We ran r2SCAN on the (103) surface of intermetallic Sm₃Mg₂Al in P4/mmm, no. 123 and found that its workfunction is 3.6 eV.
We ran rev-vdW-DF2 on the (10-10) surface of Ti3Nb3GeSi2 in P-62m (11.8 Å film) and found that its workfunction is 4.3 eV.
We ran r2SCAN on the (103) surface of Ti6ON2 in Pnnm and found that its workfunction is 3.1 eV.
We ran r2SCAN on the (2̄12) surface of scandium zirconium nitride (Sc₃Zr₄N₈) in P1̄, no. 2 and found that its workfunction is 2.7 eV.
When the (112) surface of intermetallic NiPt in I4₁/amd, no. 141 (NiPt termination above NiPt) is calculated with r2SCAN, the workfunction is 5.2 eV.
We ran PBEsol on the (001) surface of SbSe₈V₄ in F4̄3m, no. 216 (t_film = 15.3 Å) and found that its workfunction is 4.7 eV.
We ran r2SCAN on the (100) surface of tin ruthenium telluride (SnRuTe) in P2₁/c, no. 14 (Sn termination above Ru) and found that its workfunction is 4.3 eV.
As measured, ZnSnN2 (Pna21) has a work function of 4.04 eV (film, (001) face, UPS). When the (001) surface of chalcopyrite ZnSnN2 in I-42d (ending in Sn (out of ZnSn) over 2 N) is calculated with r2SCAN, the workfunction is 5.2 eV.
When the (101) surface of Ti3Si in P42/n is calculated with r2SCAN, the workfunction is 3.9 eV.
When the (101) surface of B₂CLaRh₂ in I4/mmm, no. 139 (a half layer of La termination above Rh) is calculated with r2SCAN, the workfunction is 2.7 eV.
We ran r2SCAN on the (010) surface of rhodium iridium oxide (RhIr₃O₈) in Cmmm, no. 65 and found that its workfunction is 6.2 eV.
When the (011) surface of Ba3Al2Ge2 in Immm (ending in half a plane of Ba over Ba and Ge) is calculated with r2SCAN, the workfunction is 2.1 eV.